[r2SCAN meta-GGA] TaW2MoB4 [Pmm2]: minimum B–B interatomic distance = 1.84 Å, first-neighbor distance r(Mo–B) = 2.33 Å, first-neighbor distance r(W–B) = 2.33 Å, first-neighbor distance r(Ta–B) = 2.35 Å
[HSE06 hybrid DFT] Ba4TeSe2S(0 1 3) [Imma, no. 74], terminated by a half-occupied layer of Ba, with Te2SeS beneath, from the bulk band edges: E_vac − E_CBM = 1.72 eV
[HSE06+SOC] K5AuAs2 [P63/mmc]: undoped Seebeck coefficient at 600 K in the density-of-states scattering model = -797 uV/K, undoped Seebeck coefficient at 900 K in the density-of-states scattering model = -521 uV/K
[r2SCAN+SOC] MoCoB [Pnma], holes (remark: The undoped crystal's own electrons and holes change the coefficient by 10 μV/K or more up to 10²¹ per cm³ at 300 K, up to 10²¹ at 600 K and up to 10²¹ at 900 K, and the second set's often at heavier doping and lower temperature too. Those values hang on the overlap, and on giving electrons and holes the same relaxation time. r2SCAN can close a real gap. HSE06 gives these bands no gap): Seebeck coefficient α for a doping density of 1e+18/cm³ at 900 K = 4 uV/K, Seebeck coefficient α for a doping density of 1e+19/cm³ at 900 K = 4 uV/K, Seebeck coefficient α for a doping density of 1e+20/cm³ at 900 K = 5 uV/K, Seebeck coefficient α for a doping density of 1e+21/cm³ at 900 K = 15 uV/K
[r2SCAN meta-GGA] Rb2PaUO6 [P4/mmm, no. 123]: electron effective mass m* = 2.60 m₀
[DFT (PBEsol)] BaSr3Zn2 [P4mm, no. 99] (remark: without LO-TO splitting): top zone-centre optical mode = 115 1/cm
[r2SCAN meta-GGA] Au4In3Sn [I4/mmm, no. 139]: 5s-projected electron count per Sn site in the occupied bands = 1.7, band center ε_5s − EF of occupied Sn states = -7.03 eV, 5p-projected electron count per Sn site in the occupied bands = 2.5, band center ε_5p − EF of occupied Sn states = -3.49 eV
[r2SCAN+rVV10] Rb3AlS3 [C2/m, no. 12]: electron DOS mass mde = 0.37 m₀, effective DOS Nc (T = 300 K) = 5.6e+18 cm^-3, CB1–CB2 separation = 1.30 eV, effective mass (holes) = 6.9 m₀, m*_DOS,h = 5.6 m₀, effective density of states in the valence band at 300 K = 3.3e+20 cm^-3
[r2SCAN+rVV10] LaB6(111) on a SnS2(0001) substrate: shortest interatomic distance across the interface = 2.01 Å, interface dipole Δ = -1.23 eV
[r2SCAN+rVV10] amorphous In47Zn27W16Ga10 oxide (remark: a learned potential made the glass): optical relative permittivity ε_opt = 4.27, static dielectric constant κ = 17.0
[r2SCAN meta-GGA] Ta2NiB2 [Immm, no. 71]: average net Bader charge per Ta atom = 1.29 e, average net Bader charge per Ni atom = -0.47 e, average net Bader charge per B atom = -1.05 e
[r2SCAN+SOC] skutterudite CeFe4P12 (remark: The undoped crystal's own electrons and holes change the coefficient by 10 μV/K or more up to 10¹⁹ per cm³ at 600 K and up to 10²⁰ at 900 K, and the second set's often at heavier doping and lower temperature too. Those values hang on the gap, and on giving electrons and holes the same relaxation time. r2SCAN usually makes a gap too narrow): intrinsic electrical conductivity divided by the relaxation time at 300 K = 0.00082 ×10¹⁸ per Ω m s, intrinsic electrical conductivity divided by the relaxation time at 600 K = 0.22 ×10¹⁸ per Ω m s, intrinsic electrical conductivity divided by the relaxation time at 900 K = 1.5 ×10¹⁸ per Ω m s
[MACE-MPA-0 (machine-learned potential)] Sn2Ge5Se7 [R-3m, no. 166]: shear modulus (VRH average) = 27.91 GPa, isotropic Young's modulus in the Voigt–Reuss–Hill (VRH) scheme = 72.11 GPa, elastic modulus C11 = 92.83 GPa, elastic modulus C12 = 31.11 GPa, elastic modulus C13 = 47.89 GPa, elastic modulus C33 = 80.61 GPa
[r2SCAN meta-GGA] MgZnHfO4 [Imma, no. 74], at 600 K: 50% quantile of the κL-weighted phonon frequency distribution = 58 1/cm, 90% quantile of the κL-weighted phonon frequency distribution = 182 1/cm
[r2SCAN meta-GGA] Hf2Ta2Rh(1 0 7) [I4/mmm, no. 139]: surface energy per unit area = 2.24 J m⁻²
[r2SCAN+U] Sr3ZnNiO6 [R-3c, no. 167], at 600 K: frequency at which the normalised accumulated lattice thermal conductivity for 100 nm crystallites reaches 50% = 74 1/cm, frequency at which the normalised accumulated lattice thermal conductivity for 100 nm crystallites reaches 90% = 290 1/cm
[r2SCAN meta-GGA] Ti3W [Fm-3m, no. 225]: highest phonon frequency ω_max = 249 1/cm, mean phonon frequency = 153 1/cm, Debye temp. (from avg. phonon frequency) = 293 K, maximum phonon gap = 0 1/cm, E_ZPE = 28.4 meV atom⁻¹, specific isochoric heat capacity cv at T = 298 K = 0.289 J/g·K
[r2SCAN+rVV10] NdSBr [P21/c, no. 14]: 1D u_rms(Nd) at 298 K = 0.094 Å, 1D u_rms(S) at 298 K = 0.099 Å, 1D u_rms(Br) at 298 K = 0.131 Å
[r2SCAN meta-GGA] In6IrO12(0001) [R-3, no. 148], terminated by 3 O, with 3 O and 3 In beneath: site-projected magnetic moment of the outermost Ir atoms = 1.02 μ_B
[r2SCAN meta-GGA] CaBi7Ti6O24 [P1, no. 1]: elastic stiffness C24 = -4.9 GPa, elastic stiffness C25 = 0.2 GPa, elastic stiffness C26 = 4.2 GPa, elastic stiffness C34 = -7.4 GPa, elastic stiffness C35 = 0.2 GPa, elastic stiffness C36 = -2.3 GPa
[r2SCAN meta-GGA] TaZnGaAl [I-4m2, no. 119]: real dielectric function ε1(633 nm) = 10, Im(ε) at 633 nm = 14
[HSE06+SOC] PbSnS3 [Pnma]: undoped electrical conductivity over relaxation time along the a axis at 900 K = 0.00062 ×10¹⁸ per Ω m s, b-axis electrical conductivity per relaxation time σ/τ of the undoped material at 900 K = 0.0011 ×10¹⁸ per Ω m s, c-axis electrical conductivity per relaxation time σ/τ of the undoped material at 900 K = 0.00059 ×10¹⁸ per Ω m s
[r2SCAN with HSE06 band edges] skutterudite iridium triarsenide, As-site Ge, in the growth that favours it most (remark: Its formation energy is below zero at every Fermi level, so either the crystal takes up this defect in bulk, or a competing phase that would limit it isn't listed): formation energy (EF = Eg/2) = -0.59 eV
[B3LYP] stannite CZGSe [I-42m, no. 121]: formation energy = -0.50 eV atom⁻¹
[r2SCAN+rVV10, corrected for spin-orbit coupling] ScAu2 [I4/mmm, no. 139]: formation energy = -0.89 eV atom⁻¹; vs experiment: formation enthalpy -250.2 kJ/mol, or -0.8644 eV/atom (high-temperature direct synthesis calorimetry)
[r2SCAN meta-GGA] Zr5Si3/InGaP2(001) stack: interface energy E_int = -0.473 J m⁻²
[r2SCAN meta-GGA] Ca3Ga2N4 [C2/c, no. 15]: elastic stiffness C11 = 207 GPa, elastic stiffness C12 = 75.7 GPa, elastic stiffness C13 = 79.9 GPa, elastic stiffness C22 = 223 GPa, elastic stiffness C23 = 69.5 GPa, elastic stiffness C33 = 182 GPa
[r2SCAN meta-GGA] MgNi6As4 [P-6m2, no. 187]: average net Bader charge per Mg atom = 1.66 e, average net Bader charge per Ni atom = 0.09 e, average net Bader charge per As atom = -0.54 e
[r2SCAN shifted to the HSE06 gap] ZrTe3O8 [Ia-3, no. 206]: zero-frequency electronic refractive index = 2.07, high-frequency dielectric constant = 4.27, index of refraction n for 589 nm light = 2.12, Abbe number (νd) = 27, direct absorption edge (α = 1 μm⁻¹) = 5.11 eV, computed absorption edge offset above Eg = 0.02 eV
[r2SCAN meta-GGA] Ca2PtH4 [Pmmn, no. 59]: shear modulus μ = 33.1 GPa, Young's modulus of elasticity = 81.2 GPa, Poisson coefficient = 0.23, volumetric mass density = 4.90 g cm⁻³, bulk modulus of elasticity = 49.1 GPa, universal anisotropy index A^U = 0.38
[r2SCAN+U and HSE06] CaMn2F6 [P42/mnm, no. 136]: centre of the most intense infrared absorption band = 295 1/cm, highest infrared intensity among the vibrational modes = 763 km/mol, total IR intensity = 2345 km/mol, highest polar longitudinal optical phonon frequency = 501 1/cm
[r2SCAN meta-GGA] Ni6SbTe2 [I4mm, no. 107]: elastic stiffness C11 = 181 GPa, elastic stiffness C12 = 68.8 GPa, elastic stiffness C13 = 99.8 GPa, elastic stiffness C33 = 182 GPa, elastic stiffness C44 = 59.3 GPa, elastic stiffness C66 = 32.4 GPa